Reported measurements

## YbSn3 (Pm-3m, 4 atoms per cell, diffraction)
Experimental results
volume of the conventional unit cell: 102.7 Å³

## Sn3Pd (Cmce, Z = 8, diffraction)
Experimental results
volume of the conventional unit cell: 718.5 Å³

## PbO2 (rutile type, P42/mnm, 6 atoms per cell, X-ray diffraction)
Experimental results
volume of the conventional unit cell: 84.32 Å³

## Cs2Sb (Pnma, 24 atoms per cell, diffraction)
Experimental results
volume of the conventional unit cell: 1111 Å³

## Pb2CuCl2(OH)4 (diaboleite, P4mm, 13 atoms per cell)
Experimental results
volume of the conventional unit cell: 189.3 Å³

## Pd11Sb2As2 (isomertieite, Fd-3m, Z = 8)
Experimental results
volume of the conventional unit cell: 1853 Å³

## Hf2Co4P3 (P-62m, Z = 4, diffraction)
Experimental results
volume of the conventional unit cell: 456.3 Å³

## CsHoZnTe3 (Cmcm, 24 atoms per cell, 153 K, diffraction)
Experimental results
volume of the conventional unit cell: 847.5 Å³

## C10H8I3InO2 (P-1, Z = 2, 123 K, diffraction)
Experimental results
volume of the conventional unit cell: 766.4 Å³

## UO (NaCl type, Fm-3m, 8 atoms per cell, 298 K)
Experimental results
volume of the conventional unit cell: 119.8 Å³

## IrSn2 (fluorite type, Fm-3m, Z = 4)
Experimental results
volume of the conventional unit cell: 254.6 Å³

## RhTe2 (C2, low temperature form, Pa-3, 12 atoms per cell)
Experimental results
volume of the conventional unit cell: 267.2 Å³

## C6H5O2N2F (P21/c, 64 atoms per cell, 120 K, diffraction)
Experimental results
volume of the conventional unit cell: 623.2 Å³

## CoH3CPO4 (Pna21, 40 atoms per cell, diffraction)
Experimental results
volume of the conventional unit cell: 472 Å³

## LaOs4P12 (Im-3, 34 atoms per cell, powder)
Experimental results
volume of the conventional unit cell: 528.4 Å³

## TmN (NaCl type, Fm-3m, Z = 4)
Experimental results
volume of the conventional unit cell: 111.2 Å³